Computed values

r2SCAN meta-GGA predicts that Sc6Ni5Pd [Cmmm] has a colour CIELAB (L*) of 65, a colour CIELAB (a*) of 7, a colour CIELAB (b*) of -1 and a colour CIELAB (C*) of 7.

PBEsol ΔSCF, scaled to measurement predicts that Rb2Y3BO4N2 [R-3m] has an estimated energy of Ce³⁺'s lowest 4f-5d absorption of 2.32 eV.

HSE06 hybrid DFT gives BaSnBi2 [Cmcm] a density of states within about 0.2 eV of the Fermi level of 0.343 states/eV per atom.

r²SCAN+rVV10 predicts that IrS4 [P21/c] has a shear modulus of 23.7 GPa, a Young's modulus of 61.3 GPa, a Poisson ratio of 0.29, a density of 5.72 g/cm³, a hydrostatic bulk modulus of 37.5 GPa and a universal anisotropy index of 7.5.

r²SCAN with HSE06 band edges predicts that Al on Si's site in γ-Y2Si2O7 [P21/c] (remark: further charges may be stable) has a zero phonon line (electron capture at charge 0) of 5.56 eV, a relaxation energy (electron capture at charge 0) of 1.08 eV, a mean phonon energy (electron capture at charge 0) of 62 meV, a lower bound on the Huang Rhys factor (electron capture at charge 0) of 17.5, a classical barrier to nonradiative capture (electron capture at charge 0) of 4.66 eV and an emission peak if radiative (electron capture at charge 0) of 4.48 eV.

r²SCAN+rVV10 gives chalcopyrite CdSiSb2 (calculated at 300 K) a lattice thermal conductivity within one 100 nm grain (a) of 3.0 W/(m K), a lattice thermal conductivity within one 100 nm grain (b) of 3.0 W/(m K) and a lattice thermal conductivity within one 100 nm grain (c) of 2.1 W/(m K).

r2SCAN meta-GGA gives BaSb(PO4)2 [P-3] a Neel temperature of 4.1 K, a mean field temperature of 5.0 K, a Curie Weiss temperature of -0.65 K and a magnon bandwidth of 3.1 meV.

WC predicts that Li2AlBS4 [I-4] has a lowest optical phonon at the zone centre (negative if imaginary) of 130.2 cm⁻¹.

r2SCAN meta-GGA gives SrAg5Al7 [Imm2] a nearest neighbours (Ag–Al) of 2.64 Å, a nearest neighbours (Al–Al) of 2.64 Å, a nearest neighbours (Ag–Ag) of 2.74 Å and a nearest neighbours (Sr–Al) of 3.26 Å.

r2SCAN meta-GGA gives Pt6GaSn [I-42m] a unscreened plasma energy of free electrons of 2.89 eV, a lowest plasmon of 22.88 eV, a sunlight absorbed by an opaque piece of 41 %, a daylight through a 10 nm film of 10 %, a width of hyperbolic range of 0.00 eV and a mean interband ε2 from 800 to 2500 nm of 25.

r²SCAN+SOC predicts that C5H6N2O2S [P-1] has a valence spin splitting of 0.00 meV, a valence spin splitting coefficient α of 0.00 eV Å, a conduction spin splitting of 0.00 meV and a conduction spin splitting coefficient α of 0.00 eV Å.

r²SCAN+rVV10 with HSE06 band edges gives the point defect O_N in cubic antiperovskite Sr3BiN (in the growth limit that most favours this defect) (remark: further charges may be stable; Its formation energy is below zero at every Fermi level, so either the crystal takes up this defect in bulk, or a competing phase that would limit it isn't listed) a formation energy with Fermi level at valence band top (charge +1) of -1.13 eV.

DFT (PBEsol) gives the point defect V_Pd× in CaPdIn4 [P21/m] (simulation box of 24 atoms) a density of states within about 0.4 eV of the Fermi level of 0.396 states/eV per atom.

r2SCAN meta-GGA gives a neutral Zn-on-Ca antisite in SrCaZn2As3 [P-1] (28-atom cell, from the pure elements) a defect formation energy of 3.4 eV.

r²SCAN+U gives Ce(OH)2Cl [P21/m] an energy above hull of 0.0 meV/atom and a density of 4.43 g/cm³.

HSE06 hybrid DFT gives Na5ReO6 [C2/m] a computed band gap of 3.7 eV.